Calculated properties

wolframite-type ZnMoO4, at 600 K / r²SCAN / median vg (heat carriers, highest-κ direction) 2.5 km s⁻¹ / median lifetime of heat-carrying phonons along the direction of highest thermal conductivity 0.82 ps
Pnma Mg2SiO4 (100) covered by Im-3m V (110) / r²SCAN+rVV10 (remark: this method failed a lab check: work of separation) / ideal work of separation 1.34 J m⁻²
HfZrIrCu (#216) / r²SCAN / DOS(EF) (with SOC) 0.72 per eV per atom / cohesive energy Ec including the spin-orbit interaction 6.05 eV per atom
rocksalt TlCl (#225) / HSE06 / calculated minimum direct band gap 3.03 eV / calculated electronic band gap Eg with SOC included 2.81 eV [measured: TlCl (Pm-3m): smallest direct gap 3.42 eV; TlCl (cubic, Pm-3m): band gap 3.2 eV]
Sc4TiNi5 (#123) / r²SCAN / rigidity modulus 47 GPa / Young modulus 126 GPa
Y4N2Se2S (#12) / r²SCAN / effective mass of electrons along the crystallographic b axis 0.41 m_0 / me* at 9° from a 2.0 m_0 / electron mass 9° off the ab-plane normal 7.5 m_0
orthorhombic YCoO3, Y vacancy defect (VY) / r²SCAN with HSE06 band edges (remark: further charges may be stable) / (1+/0) thermodynamic transition level above the valence band edge 1.64 eV / (1+/0) thermodynamic transition level below the conduction band edge 1.53 eV
Ba3Si6O12N2 (#147), mobile holes (h⁺) / r²SCAN with spin–orbit coupling / 300 K Seebeck coefficient when doped to 1e+18 carriers per cubic centimeter 666 μV K⁻¹ / 300 K Seebeck coefficient when doped to 1e+19 carriers per cubic centimeter 469 μV K⁻¹ / 300 K Seebeck coefficient when doped to 1e+20 carriers per cubic centimeter 281 μV K⁻¹ / 300 K Seebeck coefficient when doped to 1e+21 carriers per cubic centimeter 121 μV K⁻¹
Fe3Pt (#166) / r²SCAN with spin–orbit coupling / μ₀M_spin 2.04 T [measured: Fe0.75Pt0.25 (Pm-3m): saturation moment per atom 2.15 μB]
MgAg2In (#225) / HSE06 / mean density of states in a window of roughly ±0.2 eV centred on EF 0.180 states/eV per atom / average vF 16.22 10⁵ m/s
beta-NaBH4 (#137) / HSE06 (remark: in the model cell's axes, which needn't be the real crystal's) / elastic stiffness coefficient c11 39.0 GPa / elastic stiffness coefficient c12 6.2 GPa / elastic stiffness coefficient c13 12.6 GPa / elastic stiffness coefficient c33 41.7 GPa / elastic stiffness coefficient c44 9.5 GPa / elastic stiffness coefficient c66 6.0 GPa
Dy2VO5 (#62) / r²SCAN+U / bulk modulus 146 GPa
RbGa2I8 (#12) / r²SCAN+rVV10 / magnitude of CQ(Ga) 16.9 MHz / frequency of the uppermost Ga NQR line 8.50 MHz
Na2PtO3 (#70), electrons in the conduction band / HSE06 with spin–orbit coupling / maximum PF/τ at room temperature 11 ×10¹⁰ W/(m K² s) / maximum PF/τ at 600 K 21 ×10¹⁰ W/(m K² s) / maximum PF/τ at 900 K 24 ×10¹⁰ W/(m K² s)
GaHfTe (#129) / PBEsol / volume per atom 20.7 Å³ per atom
Ca2TaN3 (#36) / r²SCAN / hole polaron coupling constant (Froehlich alpha) 2.74 / polaron binding energy for holes 199 meV / m* (hole polaron) 6.2 m_0 / average energy of the polar longitudinal-optic modes 70 meV
Tl2Pd3PtS6 (#164) / r²SCAN / Pt 5d-band center vs. VBM (occupied states) -3.75 eV / number of electrons in occupied 3p states per S atom 4.5 / S 3p-band center vs. VBM (occupied states) -3.10 eV
Ca4SnBi4 (#19) / r²SCAN / net magnetization 0.00 Bohr magnetons per atom
amorphous Ge0.27Se0.48S0.25 / r²SCAN with HSE06's shift (remark: a learned potential made the glass) / refractive index n at λ = 1550 nm 2.283
BaGa2SnSe6 (#15) / r²SCAN+rVV10 / Sn 5s-band center vs. VBM (occupied states) -7.78 eV / number of electrons in occupied 5p states per Sn atom 2.0 / number of electrons in occupied 4p states per Se atom 4.6 / Se 4p-band center vs. VBM (occupied states) -2.01 eV
Sr3Ti2ZrO9 (#164) / GW (G0W0 from HSE06) / calculated Eg^dir 4.483 eV
CuInTiSe2S (Cmcm) / r²SCAN / Pugh's ductility index (B/G) 1.47 / compressional wave velocity 3.75 km s⁻¹ / transverse sound velocity 2.24 km s⁻¹ / Debye velocity 2.48 km s⁻¹ / Debye temperature θD 270 K / κ_min 0.61 W m-1 K-1
Cu4As (I4/m) / r²SCAN / hyperbolic bandwidth 0.00 eV / average imaginary part of the interband relative permittivity (800–2500 nm) 40
Hf2Pd3Ag (P4mm), +1% uniaxial strain along [001], other dimensions held / r²SCAN / lowest Γ-point phonon frequency excluding acoustic modes (imaginary reported as negative) 75.88 cm^-1
F (#61) / r²SCAN+D3(BJ) (remark: doubtful: it relaxed to a cell whose proportions differ from the given one's by over 8%) / volume per atom 14.4 Å³ per atom
Tl3PS4 (#62) / PBE0 / lattice constant a 9.029 Å / unit-cell parameter b 11.122 Å / lattice constant c 9.196 Å [measured: a = 8.733, b = 10.849, c = 8.959 Å (diffraction, on the paper's own axes)]
amorphous SiBOxNy (Si:B = 95:5, O:N = 80:20) / r²SCAN+rVV10 (remark: a learned potential made the glass; the cells have voids) / longitudinal acoustic velocity 6.55 km s⁻¹ / shear-wave velocity VS 3.92 km s⁻¹
V2CAs (P63/mmc) / r²SCAN / rms displacement of V along c at 298 K 0.055 Å / √⟨u_⊥c²⟩ of V at 298 K 0.060 Å / rms displacement of C along c at 298 K 0.065 Å / √⟨u_⊥c²⟩ of C at 298 K 0.061 Å / rms displacement of As along c at 298 K 0.054 Å / √⟨u_⊥c²⟩ of As at 298 K 0.060 Å
La2Ni3PtSb4 (#115) / r²SCAN / lanthanum electric field gradient (Vzz) 1.02 ×10²¹ V/m² / asymmetry parameter of the electric field gradient at La 0.13 / magnitude of CQ(La) 5.08 MHz / frequency of the uppermost La NQR line 1.09 MHz
CeEuP2 (#166) / r²SCAN+rVV10 / Im ε_inter at ħω = 0.5 eV 12 / Im ε_inter at ħω = 0.75 eV 9.6 / Im ε_inter at ħω = 1 eV 11 / Im ε_inter at ħω = 1.25 eV 10 / Im ε_inter at ħω = 1.5 eV 11 / Im ε_inter at ħω = 2 eV 15
Ag8Sn (#139) / GFN1-xTB (tight binding) / bulk modulus 128 GPa
I4122 CdAs2(110) on I-42d CuBSe2(110) / r²SCAN+rVV10 / ideal work of separation 0.43 J m⁻² / minimum interfacial distance 2.31 Å / potential step due to the interface dipole -0.48 eV